{"compound": "Mo2U4Na3CsO20", "space_group": "P-1, #2", "method": "r²SCAN shifted to the HSE06 gap+SOC", "long-wavelength refractive index": 1.93, "high-frequency dielectric constant": 3.73, "refractive index n (λ = 589 nm)": 1.99, "birefringence in the long-wavelength limit": 0.036, "optical anisotropy Δn (589 nm)": 0.021, "Abbe number": 20}
{"compound": "NASICON-type SrZr4P6O24", "system": "n-type carriers", "method": "HSE06+SOC", "remark": "The electrons are so heavy that they may hop rather than move in bands, which the calculation assumes", "thermoelectric power (TEP) at room temperature with doping of 1e+18 per cubic centimetre [uV/K]": -719, "thermoelectric power (TEP) at room temperature with doping of 1e+19 per cubic centimetre [uV/K]": -520, "thermoelectric power (TEP) at room temperature with doping of 1e+20 per cubic centimetre [uV/K]": -321, "thermoelectric power (TEP) at room temperature with doping of 1e+21 per cubic centimetre [uV/K]": -112}
{"compound": "MnCa2O3Br", "space_group": "P4/nmm, #129", "method": "HISS", "remark": "not the ground state", "largest single-site spin moment (m_max) [μ_B]": 3.400}
{"compound": "Sn2MnZnO6", "space_group": "R3, #146", "method": "r²SCAN+U", "remark": "without LO-TO splitting", "highest phonon wavenumber at q = 0 (without LO–TO splitting) [cm⁻¹]": 624}
{"compound": "InAg2Ba2", "space_group": "Immm, #71", "method": "PET-MAD-S 1.6 (machine-learned potential)", "atomic volume [Å^3/atom]": 31.6}
{"compound": "Ni5MnFe2", "space_group": "Pmmm, #47", "method": "r2SCAN", "D(E) averaged from about 0.2 eV below to about 0.2 eV above EF [states/eV per atom]": 0.615, "spin polarisation near the Fermi level [%]": -50.79, "largest single-site spin moment (m_max) [μ_B]": 3.541}
{"compound": "Na2CoS2", "space_group": "Ibam", "method": "r²SCAN and HSE06", "high-frequency dielectric constant": 4.29, "ionic dielectric constant": 5.01, "refractive index": 2.07, "n_max − n_min": 0.303, "reflectivity below the band gap": 0.122, "αel [Å³ per formula unit]": 12.6}
{"compound": "Li2TlCl3", "system": "(010) film, about 8 Å thick (on the ordered crystal's own axes), with Rb for the outermost Tl", "method": "r2SCAN", "electron affinity χ [eV]": 1.49}
{"compound": "TlZn2CsSb2", "space_group": "P-3m1, #164", "method": "HSE06", "theoretical lowest direct bandgap [eV]": 1.04, "theoretical Eg (with SOC) [eV]": 0.54, "theoretical lowest direct bandgap including spin-orbit interaction [eV]": 0.91}
{"compound": "VZnGa2", "space_group": "I-4m2", "method": "r2SCAN", "shear modulus G [GPa]": 78.5, "Young's modulus E [GPa]": 194, "Poisson's ratio ν": 0.23, "mass density [g/cm³]": 7.37, "modulus of hydrostatic compression [GPa]": 121, "elastic anisotropy (universal index)": 0.40}
{"compound": "BIBO (BiB3O6)", "method": "r²SCANh", "atomic volume [Å^3/atom]": 11.3, "measured": "volume = 11.13 Å³/atom (diffraction)"}
{"compound": "orthorhombic GaLaO3", "system": "+1.5% shear strain between [001] and [010]", "method": "HSE06", "wavenumber of the lowest-lying optical phonon at the Brillouin zone centre (negative if imaginary) [cm⁻¹]": 76.88}
{"compound": "RhZr2Si", "space_group": "Pmc2_1, #26", "method": "r2SCAN", "interband ε2 at 3 eV": 15, "interband ε2 at 5 eV": 9.8}
{"compound": "AgYSrTe2Se", "space_group": "Cmcm, #63", "method": "r²SCAN+rVV10", "vib. free energy (50 K) [meV per atom]": 19, "vib. free energy (100 K) [meV per atom]": 12, "vib. free energy (200 K) [meV per atom]": -17, "vib. free energy (298 K) [meV per atom]": -57, "vib. free energy (600 K) [meV per atom]": -224, "vib. free energy (1000 K) [meV per atom]": -507}
{"compound": "La5O2NS4", "space_group": "C2/m, #12", "method": "r²SCAN+SOC", "intrinsic σ/τ at 900 K [×10¹⁸ per Ω m s]": 0.00014}
{"compound": "CrW8", "space_group": "I4/mmm, #139", "method": "r2SCAN", "incompressibility [GPa]": 312}
{"compound": "Ag7Pd", "space_group": "Fm-3m, #225", "system": "on the lattice of PdZn7", "method": "r2SCAN", "electron-phonon coupling constant λ": 0.060, "electronic mean free path ℓ at room temperature [nm]": 103.4}
{"compound": "hexagonal Sm(0001) deposited on cubic BaS(100)", "method": "r²SCAN+rVV10 with HSE06 band edges", "remark": "this method failed a lab check: a barrier's change between two metals on one substrate; 4f levels left out", "electron Schottky barrier [eV]": 0.195, "hole Schottky barrier [eV]": 2.87}
{"compound": "Hg6PbTe7", "space_group": "R3m, #160", "method": "HSE06", "theoretical lowest direct bandgap [eV]": 0.340}
{"compound": "AlPt5", "space_group": "C2/m, #12", "method": "r2SCAN", "bare intraband plasma frequency ħω_p [eV]": 5.68, "lowest unscreened intraband plasma energy over electric-field directions [eV]": 4.21, "localized surface plasmon resonance quality factor −ε1/ε2 at 633 nm": 0.58, "opaque-surface solar absorptance α_sol [%]": 29, "daylight transmittance of a 10 nm film [%]": 21, "hyperbolic bandwidth [eV]": 0.00}
{"compound": "FeIn(BO3)2", "space_group": "R-3", "method": "r²SCAN+U", "max. phonon frequency [cm⁻¹]": 1365, "highest zone-centre LO frequency [cm⁻¹]": 1365, "phonon band centre [cm⁻¹]": 532, "first-moment Debye temperature [K]": 1021, "maximum phonon gap [cm⁻¹]": 282, "zero-point energy (ZPE) [meV per atom]": 99.0}
{"compound": "Pb3AlZr5", "space_group": "P6_3/mcm, #193", "method": "Ziman's formula (on r²SCAN's electron-phonon coupling, with PBEsol's spin-orbit correction)", "relative increase in electron-phonon resistivity with temperature at room temperature in r²SCAN (spin-orbit correction included, if any) [% per K]": 0.355}
{"compound": "V2Tl2K2O7", "space_group": "P-3m1, #164", "system": "substitutional N impurity at the O site (N_O)", "method": "the study of a defect in DD-RSH-CAM (with r²SCAN's lattice and size correction)", "EA − E_VBM of the defect (DD-RSH-CAM) [eV]": 0.95, "DD-RSH-CAM depth of the defect's deepest level from the nearer band edge [eV]": 0.95}
{"compound": "Sn2Pb3CdS6", "space_group": "Pm, #6", "system": "at 6 GPa", "method": "r2SCAN", "atomic volume [Å^3/atom]": 22.9}